DFT results

RbCrP2Se3S4 (space group No. 5)
functional: r2SCAN+rVV10
P–S nearest-neighbor distance: 2.01 Å
P–Se nearest-neighbor distance: 2.19 Å
Cr–S nearest-neighbor distance: 2.43 Å
Rb–S nearest-neighbor distance: 3.48 Å

Zr0.41Ca0.27Hf0.23Cu0.09 amorphous alloy
functional: r2SCAN meta-GGA
remark: a learned potential made the glass
mass per unit volume: 5.985 g/cm³
average coordination number: 11.883
average distance between bonded atoms: 3.303 Å
ΔE_f: 0.209 eV/atom

Ba2Ag2CuMgF14 (space group No. 15)
functional: r2SCAN shifted to the HSE06 gap
calculated optical absorption onset relative to E_g: 0.00 eV
direct absorption onset at α = 10 μm⁻¹: 0.68 eV
linear absorption coefficient (direct transitions, 589 nm): 1.7 per μm
ideal solar cell efficiency η (thickness L = 0.5 μm, direct absorption): 18.9 %

Cd3SeS2 (space group No. 43), (132)-oriented surface, outermost layer Cd3SeS2, subsurface Cd3SeS2
functional: r2SCAN+rVV10
average surface energy: 0.54 J/m2
mean surface stress (f_xx + f_yy)/2 (tension positive): 0.2 N/m

Y3Ni4B4C3 (space group I4/mmm)
functional: r2SCAN meta-GGA
plasma frequency ω_p: 3.14 eV
Fermi velocity v_F (rms): 3.76 ×10⁵ m/s
λ × ρ_0: 20.9 ×10⁻¹⁶ Ω m²
smallest principal plasma frequency: 2.56 eV
max. plasma freq.: 3.40 eV
ρ × λ (best axis): 18.1 ×10⁻¹⁶ Ω m²

Sr4PBiS (space group No. 107), at 2 GPa
functional: DFT (PBEsol)
average electron effective mass: 0.10 m₀

HfCuSi (space group No. 62)
functional: r2SCAN meta-GGA
R(450 nm): 45 %
R(550 nm): 50 %
R(633 nm): 48 %
R(650 nm): 48 %

Ba2Ce3Se8 (space group No. 12)
functional: r2SCAN+rVV10
electron occupation of the 5p subshell per barium atom: 6.0
barium 5p band centre (filled states only, valence band top at zero): -12.14 eV
electron occupation of the 5d subshell per cerium atom: 2.1
electron occupation of the 4f subshell per cerium atom: 1.0
cerium 4f band centre (filled states only, valence band top at zero): -0.55 eV
electron occupation of the 4p subshell per selenium atom: 4.7

NOBrF4 (space group No. 108), at 1 GPa
functional: rev-vdW-DF2
average electron effective mass: 2.23 m₀

F-43m SiGe(110) on F-43m HoAuSn(110)
functional: r2SCAN+rVV10
ideal work of separation (W_sep): 2.04 J/m2
shortest interatomic distance across the interface: 2.47 Å
interface dipole potential step ΔV: 1.03 eV

Ga2Te5 (space group No. 36), +0.8% uniaxial strain along [100]
functional: HSE06+D3
unit-cell parameter a: 4.182 Å
b lattice parameter: 16.12 Å
lattice parameter c: 13.61 Å
crystal density: 5.627 g/cm³
mean distance to the closest neighbouring atom: 2.662 Å
shortest center-to-vertex distance in the Ga coordination polyhedron: 2.568 Å
measured: unstrained Ga2Te5 (tetragonal, I4/m): density 5.85 g/cm³

WC-type MoN (space group P-6m2), (0001) surface, ending in half a plane of N over Mo
functional: r2SCAN meta-GGA
E_vac − E_F: 5.8 eV
measured: MoN (phase not stated): work function 5.33 eV (capacitor top electrode material)

Rb2PtBr4 (space group I4/mmm)
functional: r2SCAN+rVV10
calculated smallest valence-to-conduction band separation at the same k-point: 1.96 eV
calculated E_g (with SOC): 1.70 eV

BaCuIn3 (space group No. 221)
functional: SevenNet-0 (machine-learned potential)
volume per atom: 29 A^3/atom

KBeP3O9 (space group No. 19)
functional: r2SCAN meta-GGA
band-gap shift per unit pressure: 71.4 meV/GPa
calculated derivative of the band gap with respect to ln V: -2.58 eV
calculated change in the smallest direct energy gap per unit volumetric strain: -2.58 eV
bulk modulus of elasticity: 36.2 GPa

BeZn5S4Te2 (space group No. 156)
functional: DFT (PBEsol)
m_h* (harmonic average over directions): 0.308 m₀
arithmetic mean of the Voigt and Reuss shear moduli: 33.35 GPa
Young's modulus (Voigt–Reuss–Hill average): 86.03 GPa
elastic stiffness coefficient c11: 115.8 GPa
elastic stiffness coefficient c12: 48.33 GPa

Al2Ge2O7 (space group No. 15)
functional: GW (G0W0 from r2SCAN)
calculated band gap: 7.0 eV

HgPdF4 (space group No. 14)
functional: r2SCAN meta-GGA
E_above_hull: 14 meV atom⁻¹
E_coh per atom: 2.85 eV/atom
crystal density: 7.61 g/cm³
formation enthalpy with spin-orbit coupling: -1.489 eV/atom

BeCdGe2As4 (space group No. 82), point defect Al_Cd, 1 in 5
functional: r2SCAN meta-GGA
substitution energy E_sub: -0.2 eV

WNiSi (space group No. 62)
functional: r2SCAN meta-GGA
zz component of the Si electric-field-gradient tensor in its principal axis system: 1.30 ×10²¹ V/m²
η of the EFG at Si: 0.26

RaSm2Mo4O16 (space group No. 15)
functional: HSE06 hybrid DFT
volume per atom: 15 A^3/atom

monoclinic Ag2Te
functional: r2SCAN+rVV10
E_f: 0.0 eV/atom
measured: formation enthalpy -37.3 kJ/mol

Fd-3m Si(111)/I-42d CuInS2(101), fit 3
functional: r2SCAN+rVV10
shortest interatomic distance across the interface: 2.19 Å

Ba3Sc2O7 (space group I4/mmm)
functional: r2SCAN meta-GGA
elastic constant C11: 194 GPa
elastic constant C12: 58.9 GPa
elastic constant C13: 69.4 GPa
elastic constant C33: 181 GPa
elastic constant C44: 32.2 GPa
elastic constant C66: 51.2 GPa

gamma′-Ni3Al (space group No. 221), +1.2% biaxial strain in the (110) plane
functional: SOGGA
calculated band gap: 0.0 eV
measured: unstrained Ni3Al (Cu3Au type, Pm-3m): band gap 0 eV (a metal, no gap)

P21212 As2SO6(001)/P3121 Te(10-10)
functional: r2SCAN+rVV10
ideal work of separation (W_sep): 0.22 J/m2
shortest interatomic distance across the interface: 3.15 Å
interface dipole potential step ΔV: -0.06 eV

HfTa3C4 (space group No. 221)
functional: PBEsol with spin–orbit coupling
Tc with μ* = 0.10: 7.3 K
Tc with μ* = 0.16: 3.6 K

RbNaIn4 (space group No. 191)
functional: r2SCAN meta-GGA
volume per atom: 32 A^3/atom

beta-Ca2SiO4 (space group P21/c), Al on Si's site
functional: HSE06 hybrid DFT
(0/−) acceptor level above the valence band: 1.38 eV
(0/−) acceptor level below the conduction band: 5.27 eV

MnSb2N4H8S4 (space group No. 15)
functional: r2SCAN+rVV10 shifted to the HSE06 gap
calculated optical absorption onset relative to E_g: 0.52 eV
direct absorption onset at α = 10 μm⁻¹: 3.23 eV
linear absorption coefficient (direct transitions, 589 nm): 0.63 per μm
ideal solar cell efficiency η (thickness L = 0.5 μm, direct absorption): 13.9 %

Sr2Ti3O8 (space group No. 12), point defect Nb_Ti, site 4h at 0 0.27 0.5
functional: DD-RSH-CAM
remark: further charges may be stable
(+/0) donor level above the valence band: 4.45 eV

CsLuF4 (space group No. 63)
functional: HSE06 hybrid DFT
calculated band gap: 8.2 eV